Within r2SCAN meta-GGA, cubic Al<sub>2</sub>BeS<sub>4</sub> in No. 227 is found to have an E<sub>form</sub> of -1.2 eV atom⁻¹. gamma-AlTi was studied in DFT (PBEsol), where its volume equals 16 Å^3/atom. CsCl-type ZnLu was studied in r2SCAN meta-GGA, where its bulk modulus B<sub>0</sub> equals 75 GPa. GdMn3V4O12 in Im-3 was studied in r²SCAN+U, where its volume equals 10 Å^3/atom. orthorhombic NbCrO<sub>4</sub> in No. 65 was studied in r²SCAN+U, where its volume equals 11 Å^3/atom. triclinic NbLiCs<sub>2</sub>S<sub>4</sub> in No. 2 was studied in HSEsol, where its calculated minimum direct band gap equals 3.50 eV, its density ρ equals 3.39 g/cc and its energy relative to competing phases equals 5 meV per atom. Ruddlesden–Popper NiK<sub>2</sub>F<sub>4</sub> (transition: Néel) was studied in PBE force theorem, where its Weiss constant θ from force-theorem J<sub>ij</sub> equals -485 K, its width of the magnon spectrum from force-theorem calculations equals 175 meV and its speed of spin waves within the force-theorem approach equals 75.4 km s⁻¹. The (110) face of tetragonal TiSb<sub>2</sub> in No. 140 was studied in DFT (PBE), where its specific surface energy equals 0.9 J/m². Within HSEsol, trigonal Cu<sub>2</sub>BaGeSe<sub>4</sub> in No. 154 is found to have a volume of 24 Å^3/atom. InTe in Fm-3m was studied in DFT (PBE), where its volume equals 31 Å^3/atom. In experiments on it, the volume is 29.22 Å³/atom (diffraction). ScB2 in Fd-3m was studied in r2SCAN meta-GGA, where its density ρ equals 3.87 g/cc, its energy relative to competing phases equals 962 meV per atom, its E<sub>coh</sub> per atom equals 5.41 eV atom⁻¹ and its electronic density of states at the Fermi level N(E<sub>F</sub>) equals 0.27 per eV per atom. In the lab, ScB2 (hexagonal, P6/mmm) shows a density of 3.67 g/cm³ (theoretical density). Within r2SCAN meta-GGA, Li3AuSe2 in P42/mcm is found to have a density ρ of 5.18 g/cc, an energy relative to competing phases of 26 meV per atom and an E<sub>coh</sub> per atom of 3.27 eV atom⁻¹.